With r2SCAN, we obtain for ZnAl₂S₄ (space group No. 82) an electron band mass of 0.46 m_0.

Calculations on β1-NiZn with r2SCAN yield a small-sphere absorption in water over the 400–700 nm range of 28 μm²/μm³ and a small-sphere absorption in water over the 700–1350 nm range of 5.7 μm²/μm³.

Calculations on a-(SiO₂)₀.₅₈₂(Na₂O)₀.₂₂₇(Al₂O₃)₀.₁₉₁ with r2SCAN+rVV10 (remark: a learned potential made the glass) yield a mass density of 2.40 g/cc.

Calculations on Na3Ca3ReO8 (space group R-3m) with HSE06 yield a theoretical energy gap of 2.75 eV.

With self-consistent phonons (a learned potential corrected by r2SCAN, on DFT's structure as the potential relaxed it when warm), we obtain for Sr₃(BO₃)₂ (space group No. 167) a F_vib(300 K, SCPH, r2SCAN-corrected MLIP) of 53.7 meV per atom, a mean atomic volume at 300 K by SCPH with an r²SCAN-corrected machine-learned force field of 13.72 Å³/atom and a degree of anharmonicity at 300 K (SCPH, machine-learned potential corrected to r2SCAN) of 0.231. Measurements on it find a volume of 13.48 Å³/atom (diffraction).

Calculations on Cd_Cu in delafossite YCuO₂ (space group No. 166) (sublattice concentration 1/7) with r2SCAN+rVV10 yield a substitutional energy of 1.05 eV.

Calculations on TiWRuC (space group P-6m2) with HSE06 yield an average volume per atom of 12.4 Å³/atom.

Calculations on a-ZnO–Ga₂O₃–In₂O₃ (87.6 mol% ZnO, 8.4 mol% Ga₂O₃, 3.9 mol% In₂O₃) with r2SCAN+rVV10 (remark: a learned potential made the glass) yield a mass density of 5.552 g/cc, an elastic modulus (E) of 90.514 GPa, an average coordination number of the cations of 4.228, an average bond length of 1.979 Å and a formation energy per atom of -1.634 eV per atom.

With HSE06, we obtain for NaAgYInI₆ (space group No. 146) (+2% isotropic strain within the (0001) plane) a frequency of the lowest Γ-point optical mode (negative values denote imaginary frequencies) of 18.83 cm^-1.

Calculations on Sc₂MoInC (space group No. 123) with r2SCAN yield a zz component of the C electric-field-gradient tensor in its principal axis system of -2.38 ×10²¹ V/m² and an EFG asymmetry parameter η at the C site of 0.00.

With r2SCAN with HSE06 band edges, we obtain for interstitial F in α-quartz SiO2 (space group P3221) an E_ZPL (electron capture, initial charge 0) of 5.63 eV, an avg. phonon energy (e⁻ capture at q = 0) of 106 meV, a PL band maximum ħω_max for radiative capture of a CBM electron in charge state 0 of 4.64 eV and a free-to-bound emission linewidth at 300 K (electron capture in charge state 0) of 0.78 eV.

With r2SCAN+rVV10, we obtain for C2/c Ta6S(100) on Fm-3m HfO2(110) a shortest interfacial contact distance of 2.02 Å and an interfacial dipole shift of 2.09 eV.

Calculations on Ta3Mo5 (space group P4/mmm) with HSE12s yield a mean density of states in a window of roughly ±0.2 eV centred on EF of 0.409 states/eV per atom, an isotropic shear modulus μ (Hill approximation) of 103.3 GPa, an E_VRH of 273.9 GPa, an elastic constant C11 of 481.2 GPa, an elastic constant C12 of 153.6 GPa and an elastic constant C13 of 162.0 GPa.

Calculations on CaRuF5 (space group P21/c) with r2SCAN yield a second-order elastic constant C11 of 58.9 GPa, a second-order elastic constant C12 of 58.9 GPa, a second-order elastic constant C13 of 32.5 GPa, a second-order elastic constant C22 of 108 GPa, a second-order elastic constant C23 of 35.6 GPa and a second-order elastic constant C33 of 89.5 GPa.

With r2SCAN+U, we obtain for Ge₂VO₆ (space group No. 136) (temperature: 300) (remark: without scattering by spins) a lattice thermal conductivity along the most conductive direction at 300 K (BTE, r2SCAN+U) of 33.10 W/(m·K), an average lattice thermal conductivity of the isotopically pure crystal at 300 K (BTE, r2SCAN+U) of 27.96 W/(m·K), a κL along a at 300 K (BTE, r2SCAN+U) of 23.91 W/(m·K), a κ_lat,b (300 K, BTE, r²SCAN+U) of 23.91 W/(m·K) and a lattice thermal conductivity along the c axis at 300 K (BTE, r2SCAN+U) of 33.10 W/(m·K).

With PBE0, we obtain for ZrTe₃O₈ (space group No. 206) an electronic part of the relative permittivity (εel) of 3.95.